Simulation summary

Crystal & Symmetry & Case & Theory & Remark & Result & experiment \\
\hline
Ag3 Cr2 O8 & Cmce & - & DFT (r2SCAN) & has imaginary modes; without LO-TO splitting & highest zone-center phonon 862 cm⁻¹ & - \\
Al1 Ga2 Sb3 & I$\bar{4}$m2 & - & hybrid DFT (HSE06) & - & electronic permittivity 12.3; refractive index 3.50; birefringence 0.005; reflectance below the gap 0.309; electronic polarisability 32.5 Å³ per formula unit & - \\
ordered Ga$_{0.5}$Al$_{1.5}$O$_{3}$ & R$\bar{3}$ & Si$_{Al}$, 6c site (0, 0, 0.32), most favorable growth conditions for this defect & r²SCAN with HSE06 band edges & - & formation energy with Fermi level at valence band top (charge +1) -2.73 eV; formation energy with Fermi level at valence band top (charge -1) 10.12 eV & - \\
Al1 Ir4 Si3 Y2 & P$\bar{4}$m2 & - & DFT (r2SCAN) & - & plasma frequency 3.98 eV; rms Fermi velocity 4.18 ×10⁵ m/s; resistivity times mean free path 14.4 ×10⁻¹⁶ Ω m²; lowest plasma frequency 2.99 eV; highest plasma frequency 4.39 eV; resistivity times mean free path along best axis 12.4 ×10⁻¹⁶ Ω m² & - \\
B4 Ba5 F2 O10 & C2/c & - & DFT (r2SCAN) & - & elastic constant (C11) 91.9 GPa; elastic constant (C12) 53.3 GPa; elastic constant (C13) 47.9 GPa; elastic constant (C22) 125 GPa; elastic constant (C23) 57.4 GPa; elastic constant (C33) 94.2 GPa & - \\
ordered W$_{0.75}$Mo$_{0.25}$S$_{2}$ & P$\bar{6}$m2 & - & hybrid DFT (HSE06) & - & computed least direct gap 1.87 eV & W0.75Mo0.25S2 (alloy, P63/mmc): band gap 2.27 eV (1 layer, 300 K, scanning tunnelling spectroscopy) \\
gadolinium ditelluride & P4/nmm & - & DFT (r2SCAN) & - & formation energy -1.37 eV per atom & - \\
B3 Ba2 Ca1 Cl1 O9 Sr2 & C222$_{1}$ & - & a fit to the RPA's screening (on r²SCAN's bands) & - & inverse range of the screening 1.37 Å⁻¹ & - \\
Cs2Pm2PuS6 & C2/m & - & r²SCAN+rVV10 & 4f levels left out & computed least direct gap 0.94 eV & - \\
Sr2PdHfO6 & Fm-3m & - & DFT (r2SCAN) & - & elastic constant (C11) 374 GPa; elastic constant (C12) 77.5 GPa; elastic constant (C44) 78.2 GPa & - \\
C$_{2}$H$_{12}$F$_{6}$N$_{2}$O$_{6}$P$_{2}$U$_{2}$ & P$\bar{1}$ & - & r²SCAN+rVV10 & - & mean Bader basin volume (F) 14.1 Å³ & - \\
Fe1 Zn7 & Fm$\bar{3}$m & - & DFT (r2SCAN) & - & magnetic moment 0.31 μB per atom & - \\
Ir5 Ni24 & I$\bar{4}$3m & - & DFT (r2SCAN) & - & formation energy 0.07 eV per atom & - \\
L21 Cu$_{2}$MnIn & - & - & PBE+D3 & - & magnetic moment 0.92 μB per atom & saturation moment per atom 0.988 μB (L21, spontaneous magnetisation at 4.2 or 5 K) \\
ordered Ta$_{0.5}$Nb$_{0.5}$Pd$_{2}$ & Pmmm & - & TM & - & density of states within about 0.2 eV of the Fermi level 0.636 states/eV per atom & - \\
Cu5 Ir1 & C2/m & - & DFT (r2SCAN) & - & states at the Fermi level per eV per atom of its element (Ir 5d) 1.42; states at the Fermi level per eV per atom of its element (Cu 3d) 0.16 & - \\
dimer-phase cesium antimony iodide & - & - & r²SCAN+rVV10 & - & electrons per atom (filled shells, Cs 5p) 6.0; band centre from the valence band top (filled shells, Cs 5p) -8.14 eV; electrons per atom (filled shells, Sb 5s) 2.0; band centre from the valence band top (filled shells, Sb 5s) -8.39 eV; electrons per atom (filled shells, Sb 5p) 2.4; electrons per atom (filled shells, I 5p) 5.4 & - \\
Bi1 Sn4 & R$\bar{3}$m & - & r²SCAN+rVV10 & - & field gradient Vzz (Bi) -6.27 ×10²¹ V/m²; field gradient's asymmetry (Bi) 0.00; quadrupole coupling size (Bi) 64.0 MHz; highest NQR line (Bi) 10.7 MHz & - \\
Ba1 Cu2 Si1 Te4 & I222 & - & HSE06 + SOC & - & undoped conductivity over relaxation time (a, 300 K) 8.4e-06 ×10¹⁸ per Ω m s; undoped conductivity over relaxation time (a, 600 K) 0.0071 ×10¹⁸ per Ω m s; undoped conductivity over relaxation time (a, 900 K) 0.087 ×10¹⁸ per Ω m s; undoped conductivity over relaxation time (b, 300 K) 1.1e-05 ×10¹⁸ per Ω m s; undoped conductivity over relaxation time (b, 600 K) 0.0093 ×10¹⁸ per Ω m s; undoped conductivity over relaxation time (b, 900 K) 0.11 ×10¹⁸ per Ω m s & - \\
Ba5 N6 Si2 & C2/c & - & DFT (r2SCAN) & - & electrons per atom (filled shells, Ba 5p) 5.9; band centre from the valence band top (filled shells, Ba 5p) -12.44 eV; electrons per atom (filled shells, Si 3p) 1.2; band centre from the valence band top (filled shells, Si 3p) -3.56 eV; electrons per atom (filled shells, N 2p) 4.6; band centre from the valence band top (filled shells, N 2p) -1.78 eV & - \\
B-tantalum pentoxide & - & Fe$_{i}$ & hybrid DFT (HSE06) & further charges may be stable & transition level below conduction band (+4/+3) 4.48 eV; transition level above valence band (+1/0) 4.40 eV; transition level below conduction band (+1/0) 0.30 eV & - \\
HfTi2SnC & P4/mmm & - & DFT (r2SCAN) & - & shear modulus 71.3 GPa; Young's modulus 185 GPa; Poisson ratio 0.30; density 8.27 g/cm³; hydrostatic bulk modulus 151 GPa; universal anisotropy index 0.80 & - \\
La6Ga2N & C2/m & - & DFT (r2SCAN) & - & width of hyperbolic range 0.00 eV; mean interband ε2 from 800 to 2500 nm 39 & - \\
Ba3 Se2 Te1 & Immm & - & DFT (r2SCAN) & - & Frohlich binding (hole) 48 meV; Frohlich binding (electron) 41 meV & - \\